Calculated properties

Formula; Space group; Case; Functional; Sommerfeld coefficient γ [mJ/(mol K²)]; lab value
NiPSe; P3m1; on the lattice of NiPTe; PBEsol+DMFT; 2.280; -
TiN; P-62m; -; PBEsol+DMFT; 5.704; TiN (B1, Fm-3m): Sommerfeld coefficient = 3.3 mJ/(mol K²) (low-temperature specific heat)
tetragonal calcium nickel nitride (CaNiN); P4_2/mmc; -; PBEsol+DMFT; 5.322; -
BaCu3O4; Cmmm; -; PBEsol+DMFT; 22.408; -
triclinic PtNb2S6; P-1; Cm order; PBEsol+DMFT; 11.745; -
tetragonal Ta3WFe2; P4/mmm; -; PBEsol+DMFT; 21.660; -
Ca3CoC4; C2/m; -0.5% biaxial strain in the (100) plane; PBEsol+DMFT; 17.840; -
rhombohedral BaSrRhGe; R3m; -; PBEsol+DMFT; 14.556; -
ScNbMoGa; P4mm; -; PBEsol+DMFT; 6.884; -
Hf4NiGaN2; P-6m2; -; PBEsol+DMFT; 12.760; -
tetragonal NbRh3Ga2; P4/mmm; -; PBEsol+DMFT; 5.544; -
monoclinic CoNi2Se4 (001); C2/m; 5.3 Å film; PBEsol+DMFT; 20.888; -
trigonal MgLaNi2Si2; P-3m1; -; PBEsol+DMFT; 9.834; -
hexagonal Sr2NiCuAs2; P-6m2; -; PBEsol+DMFT; 7.290; -
V2GaC; R-3m; -; PBEsol+DMFT; 6.644; -
tetragonal LaRhSi3; I4mm; -; PBEsol+DMFT; 3.820; Sommerfeld coefficient = 6.05 mJ/(mol K²) (at a low temperature, from the heat capacity, on a polycrystal)